1. Mg1 O5 V2 (Cmcm, orthorhombic): r2SCAN+rVV10 crystal density 3.43 g/cc, decomposition energy ΔEd (compound minus competing phases) 54 meV/atom, E_coh per atom 6.00 eV atom⁻¹
2. SrCaZnAs2 (Cmc21): HSE06 computed Eg 1.4 eV
3. BaAu2Sn (R-3m): r2SCAN Vzz at the Ba nucleus -6.11 ×10²¹ V/m², Ba quadrupolar asymmetry parameter ηQ 0.00, absolute value of the nuclear quadrupole coupling constant of barium 34.9 MHz, highest NQR transition frequency for Ba 17.4 MHz, Vzz at the Sn nucleus -6.89 ×10²¹ V/m², Sn quadrupolar asymmetry parameter ηQ 0.00
4. BaCaMgSbP (Cmc21), La on Ca's site: HSE06 trap level Et − Ev (0/+) 1.28 eV, trap depth Ec − Et (0/+) 0.02 eV
5. Re1 S8 Sn2 Ti1 (C2/m, monoclinic): r2SCAN+D3(BJ) mean atomic volume 22 A^3/atom
6. Sr4IrGe (C2/c): r2SCAN E above hull 86 meV/atom, E_coh per atom 3.40 eV atom⁻¹, crystal density 5.07 g/cc, formation energy with SOC -0.355 eV atom⁻¹
7. Cr1 In1 O6 Te1 (P-31c, trigonal): r2SCAN highest magnetic moment on any atom 2.38 μB, magnetisation μ0M 0.00 T, energy of the lowest non-ferromagnetic order relative to the ferromagnetic state -8 meV per magnetic atom
8. Al6 Ga1 Zn8 (P-3, trigonal): r2SCAN spectral extent of optical hyperbolicity 0.00 eV, average interband ε₂ between 800 and 2500 nm 113
9. Cd1 Ce1 H7 Sc1 (Cm, monoclinic): r2SCAN+rVV10 crystal density 4.98 g/cc, decomposition energy ΔEd (compound minus competing phases) 141 meV/atom, E_coh per atom 2.99 eV atom⁻¹, density of states at the Fermi energy 0.15 per eV per atom
10. Ag2 Pd1 (P-3m1, trigonal): LDA (remark: without LO-TO splitting) maximum zone-center phonon frequency (no LO-TO splitting) 198 cm⁻¹
11. Li4 Mn3 Nb1 S8 (R-3m, rhombohedral): r2SCAN computed VBM-to-CBM gap of the insulating spin channel 1.32 eV
12. Hf3 K1 O24 V8 (P1, triclinic): HSE06 crystal density 4.45 g/cc, decomposition energy ΔEd (compound minus competing phases) 59 meV/atom
13. O3 Pb1 Zr1 (Cm, monoclinic): r2SCAN mean on-site force constant Φii of Pb 95 N/m, mean on-site force constant Φii of Zr 329 N/m, mean on-site force constant Φii of O 156 N/m
14. mitscherlichite (K2CuCl4·2H2O), (110)-oriented surface, terminated by half a layer of K over Cl: r2SCAN unoccupied surface-state position below the conduction band edge 0.16 eV, average surface stress (fxx + fyy)/2 (positive in tension) -0.2 N/m
15. vacancy-ordered double perovskite Rb2PdBr6: BEEF-vdW computed direct band gap 0.621 eV
16. SiGeS2Se2 (C2/m), 1 + 1 superlattice: r2SCAN+D3(BJ) average distance between Si and its 4 nearest neighbours 2.215 angstrom, average distance between Ge and its 4 nearest neighbours 2.288 angstrom
17. SnS2(0001) [P-3m1] deposited on SrV2O6(001) [Pnma], lattice match 2: r2SCAN+rVV10 work of separation 0.292 J/m², shortest nearest-neighbor distance across the interface 2.91 angstrom, interface dipole Δ -0.185 eV
18. As3 Cu2 P1 Si2 (C2, monoclinic): r2SCAN mean atomic volume 20 A^3/atom
19. Na1 P2 Rb1 Zn2 (P-3m1, trigonal): GAM lowest optical phonon frequency at Γ (imaginary shown as negative) 27.84 cm⁻¹
20. Mg30 O32 V1 Zn1 (P4/mmm, tetragonal): HSE06 computed Eg 3.2 eV
21. wurtzite AlN (P63mc, hexagonal), B substituting for Al: r2SCAN with HSE06 band edges number of singly occupied orbitals in the +1 charge state 1, number of singly occupied orbitals in the 0 charge state 0.00
22. spinel Lu2CdS4: r2SCAN Vzz at the Lu nucleus -0.84 ×10²¹ V/m², Lu quadrupolar asymmetry parameter ηQ 0.00, absolute value of the nuclear quadrupole coupling constant of lutetium 71.0 MHz, highest NQR transition frequency for Lu 15.2 MHz, Vzz at the Cd nucleus 0.00 ×10²¹ V/m², Vzz at the S nucleus 5.36 ×10²¹ V/m²
23. Ni3Sn2Sb2 (Cm), (010) surface, 8.1 Å film: r2SCAN+rVV10 surface formation energy 1.1 J/m²
24. (101) Ag2 Al1 In1 Se4 surface (I-4, tetragonal), terminated by Se over Al, Se and In, from the bulk band edges: HSE06 surface electron affinity (EA) 4.7 eV
25. Te (R-3m, rhombohedral): r2SCAN+rVV10 mean atomic volume 34 A^3/atom [measured: Te (P3121): volume 33.94 Å³/atom (diffraction)]
26. CsTiVF6 (Imma): r2SCAN+U net magnetization 0.4 μB per atom
27. Ir2 Ta3 V1 (Fmm2, orthorhombic): PET-OMat-S (machine-learned potential) shear modulus (VRH average) 54.14 GPa, polycrystalline Young's modulus (Hill) 150.3 GPa, ν (Hill average) 0.388, longitudinal sound speed in the polycrystalline material 4.312 km/s, polycrystalline shear wave velocity 1.845 km/s, θD^el 241.3 K
28. InAs/InP0.6875Sb0.3125 on GaSb(001): HSE06 with spin–orbit coupling band offset VBM(first layer) − VBM(second layer) -0.120 eV, computed energy gap of the first layer 0.263 eV
29. Ba2 N1 (P-3m1, trigonal): r2SCAN+rVV10 interband contribution to ε2 at 0.5 eV 2.6, interband contribution to ε2 at 0.75 eV 8.3, interband contribution to ε2 at 1 eV 3.9, interband contribution to ε2 at 1.25 eV 1.9, interband contribution to ε2 at 1.5 eV 1.7, interband contribution to ε2 at 2 eV 4.6
30. Se6 Tl2 Y2 Zr1 (C2/m, monoclinic): HSE06 computed Eg^dir 2.13 eV, computed electronic band gap Eg with SOC included 1.46 eV, computed lowest direct energy gap with spin–orbit effects 2.05 eV
31. Pb2SeTe, sheet: rMS-RPBEl (remark: doubtful) electron affinity (EA) 3.2 eV
32. Ga1 O1 Sb1 Sr1 (P63mc, hexagonal): r2SCAN ordinary refractive index 3.094, refractive index for polarisation parallel to the c-axis 2.264